DFT results

Compound, Symmetry, Method, Atomic volume [Å³/atom], experiment
TaFeB, P-62m, DFT-r2SCAN, 11.0, -
TaNa3Se3S, Cm, DFT-HSE06, 31.5, -
Ag2BaAs2, P4/mmm, PET-MAD-S 1.6 (machine-learned potential), 23.7, "Ag2BaAs2 (I4/mmm): volume = 23.02 Å³/atom (295 K, diffraction)"
Ti7Mn2, C2/m, DFT-r2SCAN, 15.4, -
SnNiNa2O4, P2/m, r2SCAN+U, 11.2, -
Pd9CrV2, P4/mmm, DFT-r2SCAN, 14.7, -
Rh5Sc2Si3, Cmc21, DFT-r2SCAN, 14.7, -
Sr6Si2NCl, Fm-3m, r2SCAN+rVV10, 29.7, -